Q: What does r²SCAN give for Ir<sub>5</sub>La<sub>2</sub>Zn<sub>5</sub> (space group Pmmm, orthorhombic)?
A: The volume is 17.3 Å³/atom.

Task: estimate the OFR2 result for Cl<sub>4</sub>I<sub>2</sub>Rb<sub>2</sub>Sn (space group I4/mmm, tetragonal).
Answer: volume 32.8 Å³/atom

As measured, unstrained ZnTa2O6 (Pbcn) has a volume of 11.32 Å³/atom (diffraction).
Task: estimate the MACE-MPA-0 (machine-learned potential) result for ZnTa2O6 (space group P42/mnm) (+1.5% biaxial strain in the (100) plane).
Answer: volume 12.0 Å³/atom

Q: What does r²SCAN give for Ba2NbIrO6 (space group Fm-3m)?
A: The volume is 13.4 Å³/atom.

Q: What does rev-vdW-DF2 give for Cl<sub>3</sub>In<sub>2</sub>Na (space group C2/m, monoclinic)?
A: The volume is 29.0 Å³/atom.

Q: What does r²SCAN+rVV10 give for BaK<sub>2</sub>SnTe<sub>4</sub> (space group I-42m, tetragonal)?
A: The volume is 36.8 Å³/atom.

Q: What does SevenNet-0 (machine-learned potential) give for Al<sub>3</sub>Ga<sub>3</sub>N<sub>5</sub>P (space group Pmm2, orthorhombic)?
A: The volume is 12.6 Å³/atom.

Task: estimate the r²SCAN result for Sc2AuSi3 (space group Fmmm).
Answer: volume 17.7 Å³/atom

Q: What does HSE give for CeGa<sub>6</sub>Ir<sub>2</sub>La (space group Amm2, orthorhombic) (+2% biaxial strain in the (001) plane)?
A: The volume is 19.9 Å³/atom.

Experimentally, Ga7Te10 (R32) has a volume of 31.10 Å³/atom (diffraction).
Q: What does r²SCAN+rVV10 give for Ga7Te10 (space group R32)?
A: The volume is 31.4 Å³/atom.

Q: What does r²SCAN+rVV10 give for a chemically disordered alloy of Hg<sub>x</sub>Mn<sub>1−x</sub>Se (x = 0.25) (space group F-43m, cubic)?
A: The volume is 25.6 Å³/atom.

Q: What does r²SCAN+rVV10 give for BrInO<sub>3</sub>Te (space group P2<sub>1</sub>/c, monoclinic)?
A: The volume is 17.2 Å³/atom.